Compound & Symmetry & Case & Theory & Cell volume per atom [Å³ per atom] & lab value \\
\hline
orthorhombic PtCuSb & No. 64 & - & DFT (r2SCAN) & 17.6 & - \\
monoclinic La$_4$Ir$_2$Sn$_3$Ge$_2$ & No. 12 & - & DFT (r2SCAN) & 25.7 & - \\
hexagonal Ti$_2$VRuN$_4$ & No. 187 & - & hybrid DFT (HSE06) & 9.3 & - \\
orthorhombic CsKAgSeCl & No. 36 & - & r²SCAN+rVV10 & 32.0 & - \\
tetragonal Sr$_2$CaCd$_2$Sb$_2$F$_4$ & No. 139 & - & r²SCAN+rVV10 & 20.6 & - \\
hexagonal NbTe & No. 194 & - & rMS-RPBEl & 21.1 & - \\
triclinic Zn$_3$Cd$_3$S$_5$Se & No. 1 & - & SevenNet-l3i5 (machine-learned potential) & 23.6 & - \\
rhombohedral Sc$_4$Mo$_3$ & No. 148 & - & DFT (r2SCAN) & 19.6 & - \\
Mg2Pd4AuBi & R-3m & - & DFT (r2SCAN) & 17.1 & - \\
rhombohedral In$_4$PAsSb$_2$ & No. 160 & under 2 GPa & DFT (r2SCAN) & 30.0 & - \\
Ta3NbS6 & P6322 & - & DFT (r2SCAN) & 18.4 & - \\
CoS & F-43m & - & DFT (PBEsol) & 14.6 & CoS (P63/mmc): volume = 12.66 Å³/atom (diffraction) \\